Calculated properties

## Pt2NiCu5 (Pbam), neutral Ni-on-Cu antisite (site 3 of 3), 32-atom cell, from the pure elements
HSE results
remark: doubtful: it includes the strain energy of another functional's geometry
E_f: 0.46 eV

## Sr4SbBiO (I4mm)
HSE results
lowest optical phonon frequency at Γ (imaginary shown as negative): 58.82 cm⁻¹

## PtSSe (P3m1)
r2SCAN+rVV10 results
C11: 195 GPa
C12: 60.1 GPa
C13: 29.5 GPa
C33: 25.2 GPa
C44: 26.8 GPa
C14: -16.9 GPa

## BeHg3Te4 (P-43m), free carriers (electrons)
HSE06 with spin–orbit coupling results
600 K Seebeck coefficient when doped to 1e+18 carriers per cubic centimeter: -242 μV K⁻¹
600 K Seebeck coefficient when doped to 1e+19 carriers per cubic centimeter: -96 μV K⁻¹

## AlGaS3, neutral S monovacancy (V_{S}) (next to 3 Al and 1 Ga) in a sheet, 20-atom cell
HSE12s results
remark: doubtful
EA: 3.74 eV

## TaRh3 in contact with ZnO (10-10)
r²SCAN results
specific interfacial energy: 1.89 J/m²

## CoNi3Ge2 (P-1)
r²SCAN results
D(EF): 0.37 per eV per atom

## Li2NaS9 (Imm2)
MACE-MPA-0 (machine-learned potential) results
remark: doubtful: it relaxed to a cell whose proportions differ from the given one's by over 8%
lowest optical phonon frequency at Γ (imaginary shown as negative): -39.46 cm⁻¹

## Cl8Ga2Ge (C2/m)
r2SCAN+rVV10 results
distance between the nearest gallium and chlorine atoms: 2.13 Å
distance between the nearest germanium and chlorine atoms: 2.68 Å

## SSeSn (I212121)
HSE results
calculated band gap Eg: 2.58 eV
expt.: SSeSn (alloy, P-3m1): band gap 1.59 eV (nanostructure, diffuse reflectance)

## Fm-3m Au (111) covered by Fm-3m ScB12 (111)
r2SCAN+rVV10 results
work of interfacial separation: 2.81 J/m²
smallest cross-interface atomic separation: 2.17 Å
V_CPD: -0.04 eV

## AgRhY (P63/mmc)
r²SCAN results
formation energy: -0.48 eV atom⁻¹

## CLaO (C2/m), B at the C position (B_{C}), 1 in 8
GGA-PBEsol results
cell spin magnetic moment: 1 Bohr magnetons
highest spin magnetic moment among all atomic sites: 0.313 Bohr magnetons

## B2O4Zn (C2/c)
vdW-DF2 results
calculated band gap Eg: 3.95 eV

## ZrTaSi2As2 (P4mm)
r²SCAN results
D(EF): 0.25 per eV per atom

## Sr2HgO3 (R-3m)
PET-OMat-S+D3(BJ) (machine-learned potential) results
lowest optical phonon frequency at Γ (imaginary shown as negative): 43.39 cm⁻¹